First-principles data

formula & space group & case & functional & remark & volume [Å³ per atom] & experiment \\
\hline
Ba2ZrSnO6 & Fm-3m & - & SevenNet-0 (machine-learned potential) & - & 15.0 & - \\
SrGaGe & Imm2 & - & r²SCAN & - & 24.9 & - \\
W2IrRh3Al2 & I4mm, No. 107 & - & HSE & - & 13.8 & - \\
Ca4PbS5 & C2/m & - & r²SCAN & - & 23.9 & - \\
Na2SiMoN4 & I-4 & - & r²SCAN & - & 13.5 & - \\
In2TaNb2S6 & R32 & - & r2SCAN+rVV10 & - & 21.6 & - \\
Ta3ReS6Se2 & Imm2, No. 44 & under biaxial strain of +1.5% in the (010) plane & rVV10 & - & 20.6 & - \\
Pt6SnBi & Cmcm, No. 63 & - & GGA-PBEsol & - & 17.2 & - \\
BaAuInSn2 & Imm2, No. 44 & - & r²SCAN & - & 28.4 & - \\
WRu3N4 & P3m1, No. 156 & - & PET-OMat-S (machine-learned potential) & - & 11.1 & - \\
Pb5S4Se & I4/mmm & - & PET-OMAD-S (machine-learned potential) & - & 26.3 & - \\
alpha-perfluoromethane & C2/c, No. 15 & external pressure of 1 GPa & DFT-LDA & doubtful: the pseudopotential, basis or grid may have caused an error & 10.2 & CF4 (C2/c) at ambient pressure: volume = 13.32 Å³/atom (diffraction) \\
TiTaSb & I4/mmm & - & r²SCAN & - & 19.5 & - \\
β-K2Te2 & P63/mmc & - & r2SCAN+rVV10 & - & 40.6 & volume = 42.70 Å³/atom (diffraction) \\
Ra2Fe2GeO7 & P21, No. 4 & - & r2SCAN+U & - & 17.1 & - \\
Ba2SrCa7 & Cmmm & - & r²SCAN & - & 49.7 & - \\
FeCu3C6N6 & P-31m, No. 162 & under biaxial strain of -1% in the (11-20) plane & PET-OMat-S (machine-learned potential) & - & 17.4 & - \\
rhombohedral moly disulfide & - & external pressure of 1 GPa & DFT-LDA & - & 16.6 & MoS2 (R3m) at ambient pressure: volume = 17.68 Å³/atom (diffraction) \\
C10H2F6 & P21/c & - & r2SCAN+rVV10 & - & 10.5 & - \\
Ti2Cr & Cmcm, No. 63 & under uniaxial strain of +2.4% in the [010] direction & PET-MAD-S 1.6 (machine-learned potential) & - & 15.2 & - \\
Cs2MgSnTe4 & I-42m, No. 121 & - & PET-MAD-S 1.6+D3(BJ) (machine-learned potential) & - & 38.6 & - \\
LiBaB9O15 & R-3c, No. 167 & - & RPBE & - & 12.4 & volume = 11.37 Å³/atom (293 K, diffraction) \\
YSc4Ir5 & P4/mmm, No. 123 & - & r²SCAN & - & 17.2 & - \\
Ba(AsF6)(BF4) & Pnma, No. 62 & - & r²SCAN & - & 15.3 & - \\